Calculated properties

When Ca2Rh2Sn (space group C2/c) is calculated with r2SCAN, the volume is 22.1 A^3/atom.
We ran BEEF-vdW on rhombohedral Cr₂Ti₃ (space group R-3m) and found that its volume is 14.7 A^3/atom.
When D022 vanadium trialuminide is calculated with AM05, the volume is 14.4 A^3/atom.
We ran PET-MAD-S 1.6 (machine-learned potential) on trigonal strontium hexafluoroplumbate (space group P312) and found that its volume is 18.5 A^3/atom. Measurements on SrPbF6 (P42/mmc) find a volume of 15.20 Å³/atom (diffraction).
When hexagonal Cd₃P₃Y (space group P6₃/mmc) is calculated with r2SCAN, the volume is 23.2 A^3/atom.
We ran WC on AuSn (space group Fddd) and found that its volume is 22.2 A^3/atom. When AuSn (P63/mmc) is measured, the volume is 22.35 Å³/atom (diffraction).
When tetragonal Mg₇Zr (space group I4/mmm) is calculated with r2SCAN, the volume is 22.3 A^3/atom.
When potassium red bronze (KMo₃O₉) is calculated with PBE, the volume is 14.8 A^3/atom. As measured, it has a volume of 13.59 Å³/atom (diffraction).
When tetragonal Al₂Cu₅Zn (space group P4/mmm) is calculated with r2SCAN, the volume is 12.4 A^3/atom.
We ran PBEsol on rhombohedral ordered PbSe₀.₂₅Te₀.₇₅ (space group R-3m) and found that its volume is 32.1 A^3/atom.
When monoclinic BaFeO₆SrW (space group C2) is calculated with r²SCAN+U, the volume is 13.2 A^3/atom.
When trigonal Cu₂LaScSi₂ (space group P-3m1) is calculated with r2SCAN, the volume is 18.4 A^3/atom.
When cubic lithium hexahydridoplatinate(IV) (space group Fm-3m) is calculated with r2SCAN, the volume is 8.2 A^3/atom.
We ran r2SCAN on orthorhombic BC₂P (space group Pna2₁) and found that its volume is 8.1 A^3/atom.
When CdI2-type silicon disulfide is calculated with r²SCAN+rVV10, the volume is 18.2 A^3/atom. In experiments on SiS2 (I-42d), the volume is 21.34 Å³/atom (diffraction).
When orthorhombic Ge₂HfO₈Pb (space group Cmm2) is calculated with PET-MAD-S 1.6 (machine-learned potential), the volume is 11.2 A^3/atom.